DFT results

Ba₂NiZrS₅ [Cmc2₁], at 300 K | r2SCAN+rVV10 | κph ∥ a: 3.6 W/(m·K) | κph ∥ b: 0.99 W/(m·K) | κL along c: 1.2 W/(m·K)
SrLaCuGaO₅ [Cm], at 300 K | r2SCAN | κph: 2.5 W/(m·K) | isotopically pure κph: 2.5 W/(m·K) | lattice thermal conductivity of a polycrystal with 100 nm grains: 2.0 W/(m·K) | lattice heat diffusivity: 0.99 mm²/s | isochoric heat capacity per unit volume: 2.52 MJ/(m³ K) | heat-capacity-weighted anharmonic phonon linewidth as a percentage of frequency: 3.8
MnPd₃O₈ [R3̄m], at 300 K | r2SCAN | κph: 69 W/(m·K) | isotopically pure κph: 76 W/(m·K) | lattice thermal conductivity of a polycrystal with 100 nm grains: 25 W/(m·K) | lattice heat diffusivity: 29 mm²/s | isochoric heat capacity per unit volume: 2.34 MJ/(m³ K) | heat-capacity-weighted anharmonic phonon linewidth as a percentage of frequency: 0.24
Ca₅Al₂Sb₆ [Pbam], at 600 K | r2SCAN+rVV10 | κph ∥ a: 0.83 W/(m·K) | κph ∥ b: 0.82 W/(m·K) | κL along c: 1.4 W/(m·K)
Nd₂Cu₂O₅ [Pbam], at 300 K | r2SCAN | κph ∥ a: 2.3 W/(m·K) | κph ∥ b: 2.1 W/(m·K) | κL along c: 3.6 W/(m·K)
Ag2Cr2SbS6 [C2/m], at 300 K | r2SCAN | κph: 5.2 W/(m·K) | isotopically pure κph: 5.3 W/(m·K) | lattice thermal conductivity of a polycrystal with 100 nm grains: 3.7 W/(m·K) | lattice heat diffusivity: 3.2 mm²/s | isochoric heat capacity per unit volume: 1.64 MJ/(m³ K) | heat-capacity-weighted anharmonic phonon linewidth as a percentage of frequency: 3.1
MnVF4 [Cmmm], at 300 K | r2SCAN+U | κph ∥ a: 7.1 W/(m·K) | κph ∥ b: 7.8 W/(m·K) | κL along c: 14 W/(m·K)
Zn3(BO3)(PO4) [Cm], at 300 K | r2SCAN | κph ∥ a: 1.8 W/(m·K) | κph ∥ b: 1.4 W/(m·K) | κL along c: 2.0 W/(m·K)
half-Heusler HfRhSb, at 300 K | r2SCAN | κph: 19 W/(m·K) | isotopically pure κph: 19 W/(m·K) | lattice thermal conductivity of a polycrystal with 100 nm grains: 11 W/(m·K) | lattice heat diffusivity: 9.7 mm²/s | isochoric heat capacity per unit volume: 1.93 MJ/(m³ K) | heat-capacity-weighted anharmonic phonon linewidth as a percentage of frequency: 0.45
Ce₄O₄S₃ [Pbam], at 300 K | r2SCAN | κph: 1.9 W/(m·K) | isotopically pure κph: 1.9 W/(m·K) | lattice thermal conductivity of a polycrystal with 100 nm grains: 1.5 W/(m·K) | lattice heat diffusivity: 0.94 mm²/s | isochoric heat capacity per unit volume: 2.04 MJ/(m³ K) | heat-capacity-weighted anharmonic phonon linewidth as a percentage of frequency: 3.2
ordered MgSe₀.₅S₀.₅ [P3m1], at 300 K | r2SCAN | κph ∥ a: 21 W/(m·K) | κph ∥ b: 21 W/(m·K) | κL along c: 15 W/(m·K)
anhydrite III (CaSO₄) [P6₂22], at 600 K | r2SCAN | κph: 1.5 W/(m·K) | isotopically pure κph: 1.5 W/(m·K) | lattice thermal conductivity of a polycrystal with 100 nm grains: 1.4 W/(m·K) | lattice heat diffusivity: 0.63 mm²/s | isochoric heat capacity per unit volume: 2.41 MJ/(m³ K)
Ca₂SnTe₃ [Immm], at 300 K | r2SCAN+rVV10 | κph: 2.7 W/(m·K) | isotopically pure κph: 2.7 W/(m·K) | lattice thermal conductivity of a polycrystal with 100 nm grains: 2.1 W/(m·K) | lattice heat diffusivity: 2.1 mm²/s | isochoric heat capacity per unit volume: 1.25 MJ/(m³ K) | heat-capacity-weighted anharmonic phonon linewidth as a percentage of frequency: 3.3
MgO, at 300 K | r2SCAN | κph: 58 W/(m·K) | isotopically pure κph: 66 W/(m·K) | lattice thermal conductivity of a polycrystal with 100 nm grains: 34 W/(m·K) | lattice heat diffusivity: 18 mm²/s | isochoric heat capacity per unit volume: 3.28 MJ/(m³ K) | heat-capacity-weighted anharmonic phonon linewidth as a percentage of frequency: 0.72; vs lab value: thermal conductivity = 60 W/(m K) (295 K)
KFeSe₂ [C2/c], at 300 K | r2SCAN+rVV10 | κph: 1.2 W/(m·K) | isotopically pure κph: 1.2 W/(m·K) | lattice thermal conductivity of a polycrystal with 100 nm grains: 1.0 W/(m·K) | lattice heat diffusivity: 0.83 mm²/s | isochoric heat capacity per unit volume: 1.46 MJ/(m³ K) | heat-capacity-weighted anharmonic phonon linewidth as a percentage of frequency: 3.3
Ni3Cr2O8 [C2221], at 300 K | r2SCAN+U | κph: 10 W/(m·K) | isotopically pure κph: 10 W/(m·K) | lattice thermal conductivity of a polycrystal with 100 nm grains: 5.8 W/(m·K) | lattice heat diffusivity: 3.4 mm²/s | isochoric heat capacity per unit volume: 2.97 MJ/(m³ K) | heat-capacity-weighted anharmonic phonon linewidth as a percentage of frequency: 1.6
CaHf(BO₃)₂ [R3̄], at 300 K | r2SCAN | κph ∥ a: 7.8 W/(m·K) | κph ∥ b: 7.8 W/(m·K) | κL along c: 4.7 W/(m·K)
BaCoV₂O₈ [P3̄], at 300 K | r2SCAN+U | κph ∥ a: 3.1 W/(m·K) | κph ∥ b: 3.1 W/(m·K) | κL along c: 1.9 W/(m·K)
Ba₂CaGa₂P₄ [C2/m], at 600 K | r2SCAN+rVV10 | κph ∥ a: 1.1 W/(m·K) | κph ∥ b: 2.2 W/(m·K) | κL along c: 1.1 W/(m·K)
MgTa2S4 [Imm2], at 600 K | r2SCAN | κph: 7.0 W/(m·K) | isotopically pure κph: 7.0 W/(m·K) | lattice thermal conductivity of a polycrystal with 100 nm grains: 4.9 W/(m·K) | lattice heat diffusivity: 3.2 mm²/s | isochoric heat capacity per unit volume: 2.18 MJ/(m³ K) | heat-capacity-weighted anharmonic phonon linewidth as a percentage of frequency: 2.6
YMoN₃ [C2/c], at 300 K | r2SCAN | κph ∥ a: 5.2 W/(m·K) | κph ∥ b: 4.2 W/(m·K) | κL along c: 8.3 W/(m·K)
Bi₂FeSnO₆ [P2₁/c], at 300 K | r2SCAN+U | κph: 1.9 W/(m·K) | isotopically pure κph: 1.9 W/(m·K) | lattice thermal conductivity of a polycrystal with 100 nm grains: 1.6 W/(m·K) | lattice heat diffusivity: 0.70 mm²/s | isochoric heat capacity per unit volume: 2.66 MJ/(m³ K) | heat-capacity-weighted anharmonic phonon linewidth as a percentage of frequency: 4.9
LiScS₂ [R3̄m], at 300 K | r2SCAN | κph ∥ a: 6.8 W/(m·K) | κph ∥ b: 6.8 W/(m·K) | κL along c: 2.5 W/(m·K)
LaY₇O₁₂ [I2₁2₁2₁], at 300 K | r2SCAN | κph ∥ a: 9.0 W/(m·K) | κph ∥ b: 8.3 W/(m·K) | κL along c: 8.7 W/(m·K)